{"compound": "SrCo2Sn8", "space_group": "Cccm", "system": "(010) surface, ending in 2 Sn over Sn", "method": "r²SCAN", "work function φ [eV]": 4.2}
{"compound": "CsTbZnSe₃", "space_group": "Cmcm, No. 63", "system": "Li_Zn center", "method": "r²SCAN+rVV10 with HSE06 band edges", "remark": "further charges may be stable; 4f levels left out", "(−1/0) acceptor level above the valence band [eV]": 0.30, "(−1/0) acceptor level below the conduction band [eV]": 2.68}
{"compound": "cubic strontium magnesium molybdate", "method": "r²SCAN shifted to the HSE06 gap", "long-wavelength limit of the optical refractive index n∞": 2.16, "high-frequency dielectric constant ε∞": 4.67, "refractive index at 589 nm": 2.26, "V-number": 16, "direct absorption onset at α = 1 μm⁻¹ [eV]": 3.66, "calculated absorption onset relative to the band gap [eV]": 0.26}
{"compound": "Y₃MgC", "space_group": "Pm3̄m, No. 221", "method": "r²SCAN", "L* value": 74, "a* coordinate in CIELAB color space": -4, "b* (CIELAB color)": -5, "chroma C*": 6}
{"compound": "BaAg₂TiSe₃S", "space_group": "P1, No. 1", "method": "r²SCAN+rVV10 shifted to the HSE06 gap", "long-wavelength limit of the optical refractive index n∞": 2.73, "high-frequency dielectric constant ε∞": 7.46, "refractive index at 589 nm": 3.11, "long-wavelength birefringence": 0.097, "refractive-index anisotropy at 589 nm": 0.407, "direct absorption onset at α = 1 μm⁻¹ [eV]": 1.36}
{"compound": "BaAg₂ZrS₄", "space_group": "I222, No. 23", "method": "HSE06 + SOC", "thermopower S (undoped, a direction, 900 K) [uV/K]": 218, "thermopower S (undoped, b direction, 900 K) [uV/K]": 578, "intrinsic Scc(900 K) [uV/K]": 403}
{"compound": "UCoAs₂", "space_group": "P4/nmm, No. 129", "method": "MS-B86bl", "net magnetic moment μ [μ_B/atom]": 0.3, "experiment": "net moment = 0.45 μB/atom (roughly)"}
{"compound": "C₂H₆S₂", "space_group": "P2₁/c, No. 14", "method": "r²SCAN+rVV10", "conduction-band effective mass [m_0]": 2.30}